{"formula": "VN3S2Cl2", "sg": "#2", "xc": "r²SCAN+rVV10", "elastic stiffness constant C44 [GPa]": 8.9, "elastic stiffness constant C55 [GPa]": 6.9, "elastic stiffness constant C66 [GPa]": 18.2, "elastic stiffness constant C14 [GPa]": 1.9, "elastic stiffness constant C15 [GPa]": -1.4, "elastic stiffness constant C16 [GPa]": 3.1}
{"formula": "(NH4)2ReI6", "sg": "#128", "xc": "r²SCAN+rVV10", "convex hull distance ΔE_hull [meV/atom]": 8, "E_coh per atom [eV atom⁻¹]": 3.01, "density ρ [g/cm3]": 4.62, "ΔEf with SOC [eV atom⁻¹]": -0.353}
{"formula": "BaAg2GeSe3S", "sg": "P1", "xc": "r²SCAN+rVV10", "average self-force constant of Ag [N/m]": 52, "average self-force constant of Ba [N/m]": 59, "average self-force constant of Ge [N/m]": 227, "average self-force constant of Se [N/m]": 111, "average self-force constant of S [N/m]": 115}
{"formula": "Cs2SnBr5Cl", "sg": "#107", "xc": "r²SCAN+rVV10", "distance between the nearest tin and chlorine atoms [angstrom]": 2.47, "distance between the nearest tin and bromine atoms [angstrom]": 2.62, "distance between the nearest cesium and bromine atoms [angstrom]": 3.78}
{"formula": "Ag3TaSSe3", "sg": "R3m", "xc": "HSE06+BSE", "ground-state direct-exciton binding energy [eV]": 0.649, "lowest optically allowed excitonic transition energy [eV]": 2.517}
{"formula": "iridium copper boride (Ir2CuB)", "sg": "#194", "xc": "DFT (r2SCAN)", "total magnetic moment per atom [μ_B/atom]": 0.00}
{"formula": "indium manganese vanadium fluoride (InMnVF6)", "sg": "#149", "case": "-2.4% strain applied along the [11-20] axis", "xc": "MACE-MPA-0 (machine-learned potential)", "elastic strain energy [meV/atom]": 1.318, "axial stress under uniaxial loading (tensile positive) [GPa]": -0.932}
{"formula": "Sc-Ag-Bi compound Sc6Ag5Bi", "sg": "#71", "xc": "DFT (r2SCAN)", "elastic stiffness constant C11 [GPa]": 134, "elastic stiffness constant C12 [GPa]": 74.6, "elastic stiffness constant C13 [GPa]": 48.7, "elastic stiffness constant C22 [GPa]": 111, "elastic stiffness constant C23 [GPa]": 64.3, "elastic stiffness constant C33 [GPa]": 126}
{"formula": "indium oxyhydroxide (InO(OH))", "sg": "#31", "xc": "DFT (r2SCAN)", "max. phonon frequency [1/cm]": 2818, "highest Γ-point LO phonon wavenumber [1/cm]": 2818, "average phonon frequency [1/cm]": 664, "Debye temp. (from avg. phonon frequency) [K]": 1275, "largest phonon band gap [1/cm]": 1334, "ZPE [meV/atom]": 123.6}
{"formula": "copper chromium oxide (Cu6CrO8)", "sg": "#225", "xc": "Boltzmann equation in r²SCAN+U", "wave-like tunneling fraction of the lattice thermal conductivity at room temperature from the Boltzmann transport equation with r2SCAN+U [%]": 2.59, "r2SCAN+U BTE mode-averaged phonon linewidth normalized by frequency at room temperature [%]": 1.37}
{"formula": "zirconium ruthenium iridium silicide (Zr2RuIr3Si4)", "sg": "#115", "xc": "DFT (r2SCAN)", "Zr 4d partial density of states at the Fermi level per eV per Zr atom": 0.87, "Ru 4d partial density of states at the Fermi level per eV per Ru atom": 0.39, "Ir 5d partial density of states at the Fermi level per eV per Ir atom": 0.26, "Si 3p partial density of states at the Fermi level per eV per Si atom": 0.18}
{"formula": "Ca-La compound CaLa7", "sg": "#225", "xc": "DFT (r2SCAN)", "N(EF) [per eV per atom]": 1.03}
{"formula": "zinc lead silicide (Zn5Pb3Si4)", "sg": "#215", "xc": "DFT-PBEsol", "mean atomic volume [A^3/atom]": 21.4}
{"formula": "Ca-Ni compound Ca5Ni3", "sg": "#140", "xc": "DFT (r2SCAN)", "per-atom electron population of the occupied Ni(3d) states": 9.2, "mean energy of the filled nickel 3d states measured from the Fermi level [eV]": -1.29}
{"formula": "antiperovskite Sr3SnO", "sg": "#221", "case": "+0.8% strain applied along the [001] axis", "xc": "PBEsol+D3", "min. optical phonon freq. at Γ (imag. as negative) [1/cm]": 86.86}
{"formula": "Ti-Nb-Al compound TiNb4Al", "sg": "#123", "xc": "DFT (LDA)", "shear modulus μ [GPa]": 53, "elastic modulus (E) [GPa]": 144}
{"formula": "AgIn3As2Te2", "sg": "#115", "xc": "r²SCAN+rVV10", "calculated bandgap energy [eV]": 0.00}
{"formula": "lithium palladium hafnium oxide (Li4PdHfO6)", "sg": "#5", "xc": "DFT (r2SCAN)", "per-atom electron population of the occupied Pd(4d) states": 7.9, "occupied Pd 4d band centre relative to the VBM [eV]": -3.62, "per-atom electron population of the occupied Hf(5d) states": 1.8, "occupied Hf 5d band centre relative to the VBM [eV]": -3.43, "per-atom electron population of the occupied O(2p) states": 5.1, "occupied O 2p band centre relative to the VBM [eV]": -2.34}
{"formula": "LaIrO3", "sg": "Pnma", "xc": "DFT (r2SCAN)", "per-atom electron population of the occupied La(5d) states": 1.1, "occupied La 5d band centre relative to the VBM [eV]": -5.09, "per-atom electron population of the occupied La(4f) states": 0.3, "occupied La 4f band centre relative to the VBM [eV]": -3.49, "per-atom electron population of the occupied Ir(5d) states": 7.1, "occupied Ir 5d band centre relative to the VBM [eV]": -3.03}
{"formula": "m-zirconium dioxide", "case": "Hf–Ga complex (Hf_Zr–Ga_Zr)", "xc": "hybrid DFT (HSE06)", "remark": "the host may rearrange around Ga_Zr–Hf_Zr(+1)", "(+/0) thermodynamic transition level above the valence band edge [eV]": 0.47, "donor ionization energy (+/0) [eV]": 4.74}
{"formula": "Ru-Pt-Mn compound Ru5Pt4Mn", "sg": "#123", "xc": "BEEF-vdW", "remark": "not the ground state; doubtful", "electronic DOS in a window of about ±0.2 eV centered on the Fermi energy [states/eV per atom]": 1.341}
{"formula": "V-Mn-In compound V3Mn8In", "sg": "#156", "xc": "DFT (r2SCAN)", "resistivity × MFP, worst axis [×10⁻¹⁶ Ω m²]": 42.7}
{"formula": "gold indium oxide (AuIn3O6)", "sg": "#2", "xc": "DFT (r2SCAN)", "max. phonon frequency [1/cm]": 686, "highest Γ-point LO phonon wavenumber [1/cm]": 686, "average phonon frequency [1/cm]": 328, "Debye temp. (from avg. phonon frequency) [K]": 630, "largest phonon band gap [1/cm]": 18, "ZPE [meV/atom]": 61.1}
{"formula": "chalcopyrite In0.5Ga0.5P", "xc": "HSE06+D3", "calculated bandgap energy [eV]": 2.22, "expt.": "In0.5Ga0.5P (phase not stated): band gap = 1.8 eV"}
{"formula": "Ca-Mg-Au compound CaMg2Au8", "sg": "#12", "xc": "DFT (r2SCAN)", "EFG tensor eigenvalue Vzz for Ca [×10²¹ V/m²]": -0.77, "Ca quadrupolar asymmetry parameter ηQ": 0.79, "abs(CQ) for Ca [MHz]": 0.758, "highest-frequency Ca NQR line [MHz]": 0.152, "EFG tensor eigenvalue Vzz for Mg [×10²¹ V/m²]": 0.51, "Mg quadrupolar asymmetry parameter ηQ": 0.70}
{"formula": "LaCoInGaBi", "sg": "P-1", "case": "P-1 order", "xc": "hybrid DFT (HSE06)", "remark": "doubtful: it includes the strain energy of another functional's geometry", "relative energy E_rel (reference: Pmmm ordering) [meV/atom]": 89.09}
{"formula": "Pd-Sn compound PdSn4", "sg": "#68", "case": "(001) biaxial strain, ε = +3%", "xc": "DFT (r2SCAN)", "mean atomic volume [A^3/atom]": 24.8, "expt.": "unstrained PdSn4 (Ccce): volume = 23.55 Å³/atom (diffraction)"}
{"formula": "lanthanum zinc silicide (LaZnSi2)", "sg": "#11", "xc": "SevenNet-0 (machine-learned potential)", "mean atomic volume [A^3/atom]": 19.9}
{"formula": "Sc-Ir-In compound Sc2IrIn", "sg": "#123", "xc": "DFT (r2SCAN)", "calculated bandgap energy [eV]": 0.00}
{"formula": "wurtzite zinc sulphide", "case": "antisite S on the Zn sublattice", "xc": "DD-RSH-CAM", "(3+/2+) thermodynamic transition level above the valence band edge [eV]": 0.00, "(3+/2+) thermodynamic transition level below the conduction band edge [eV]": 4.15, "(2+/+) thermodynamic transition level above the valence band edge [eV]": 0.63, "(2+/+) thermodynamic transition level below the conduction band edge [eV]": 3.53, "(+/0) thermodynamic transition level above the valence band edge [eV]": 0.92, "donor ionization energy (+/0) [eV]": 3.23}
{"formula": "TlSbF8", "sg": "#38", "xc": "PET-MAD-S 1.6 (machine-learned potential)", "B0 [GPa]": 50}
{"formula": "Ag6InGa2", "sg": "P-1", "xc": "DFT (r2SCAN)", "Ag 4d partial density of states at the Fermi level per eV per Ag atom": 0.041, "In 5s partial density of states at the Fermi level per eV per In atom": 0.078, "In 5p partial density of states at the Fermi level per eV per In atom": 0.31, "Ga 4s partial density of states at the Fermi level per eV per Ga atom": 0.081, "Ga 4p partial density of states at the Fermi level per eV per Ga atom": 0.35}